First-principles data

[r2SCANh] AgKO (I4/mmm, no. 139): volume = 21.9 Å³/atom; vs experimental value: volume 22.40 Å³/atom (diffraction)